First-principles data

* Ca-Au-In compound Ca3AuIn2 [#123]: DFT (r2SCAN) average Bader charge of Ca 1.33 e, average Bader charge of Au -1.56 e, average Bader charge of In -1.22 e
* C2H10As2N2O4 [C2/c], H vacancy, site 8f at 0.15 0.19 0.95, in equilibrium with the phases into which the crystal would decompose: r2SCAN+rVV10 with HSE06 band edges energy of formation for net charge +1 with the electron chemical potential at the VBM 1.03 eV, energy of formation for net charge 0 with the electron chemical potential at the VBM 2.10 eV, energy of formation for net charge -1 with the electron chemical potential at the VBM 3.28 eV
* Cl1 Cu1 P1 Sm1 [#166]: r2SCAN+rVV10 shifted to the HSE06 gap (remark: 4f levels left out) theoretical absorption onset energy minus bandgap 0.59 eV, direct absorption edge (α = 10 μm⁻¹) 1.96 eV, direct contribution to the absorption coefficient at 589 nm 10 per μm, photovoltaic efficiency limit of a 0.5 μm film from direct optical transitions 16.0 %
* Tb-Ir-Ga compound Tb3Ir3Ga8 [#71]: DFT (r2SCAN) Fermi-level DOS projected onto Tb 5d orbitals (per eV per Tb atom) 0.55, Fermi-level DOS projected onto Ir 5d orbitals (per eV per Ir atom) 0.50, Fermi-level DOS projected onto Ga 4s orbitals (per eV per Ga atom) 0.029, Fermi-level DOS projected onto Ga 4p orbitals (per eV per Ga atom) 0.29
* copper platinum selenide (CuPt4Se8) [#216]: DFT (r2SCAN) dNN(Cu–Se) 2.43 Å, dNN(Pt–Se) 2.50 Å
* Ba2LaSbO6 [C2/m]: DFT (r2SCAN) energy above hull (E_hull) 0.0 meV atom⁻¹, cohesive energy 5.62 eV atom⁻¹, density 6.49 g/cm3, formation energy with SOC -2.859 eV atom⁻¹
* sodium manganese oxide (Na4Mn2O5) [#70]: r2SCAN+U shifted to the HSE06 gap direct absorption edge (α = 1 μm⁻¹) 4.13 eV, theoretical absorption onset energy minus bandgap 0.55 eV, direct absorption edge (α = 10 μm⁻¹) 4.20 eV, direct contribution to the absorption coefficient at 589 nm 0.00 per μm, photovoltaic efficiency limit of a 0.5 μm film from direct optical transitions 0.3 %
* potassium osmium hydride (K3OsH7) [#42]: DFT (r2SCAN) cohesive energy Ec including the spin-orbit interaction 2.77 eV atom⁻¹
* strontium bismuth oxide (Sr2Bi2O5) [#11], Sn_Bi defect, at (0.62, 0.25, 0.04) on a 2e lattice site: r2SCAN with HSE06 band edges zero-phonon energy for hole capture at a centre of charge -1 1.66 eV, Franck–Condon relaxation energy on hole trapping by the -1 charge state 0.58 eV, average vibrational quantum for hole capture by a center of charge -1 47 meV, lower-bound Huang-Rhys factor for capture of a hole by the defect with charge -1 12.3, classical NMP hole-capture barrier (initial charge state -1) 0.51 eV, peak photon energy emitted if hole capture by the -1 charge state is radiative 1.08 eV
* tin vanadium sulfide (SnV4S8) [#216]: DFT (r2SCAN) bulk modulus K 60 GPa
* actinium silver sulfide (AcAg5S4) [#2]: DFT (r2SCAN) energy above hull (E_hull) 66 meV atom⁻¹, cohesive energy 3.65 eV atom⁻¹, density 6.15 g/cm3, formation energy with SOC -0.676 eV atom⁻¹
* Ge1 Li8 O8 Sn1 [#38]: DFT (PBEsol) atomic volume 10.0 Å3/atom
* silver copper indium selenide (AgCuIn2Se4) [#121]: r2SCAN+rVV10 average on-site IFC (Ag) 54 N/m, average on-site IFC (Cu) 66 N/m, average on-site IFC (In) 130 N/m, average on-site IFC (Se) 126 N/m
* Ba-Rh-Al compound BaRhAl2 [#166]: DFT (r2SCAN) room-temperature resistivity 30.0 μΩ cm
* Cs2CoCl4 [Pnma]: hybrid DFT (HSE06) largest unsigned sphere-projected magnetic moment among cobalt sites 2.58 Bohr magnetons; vs measured: ordered moment 1.7 μB (for Co, give or take 0.4, at 0.08 K, by neutron diffraction, on a single crystal)
* La-Y-Mg compound La5YMg6 [#65]: DFT (r2SCAN) bulk modulus K 35 GPa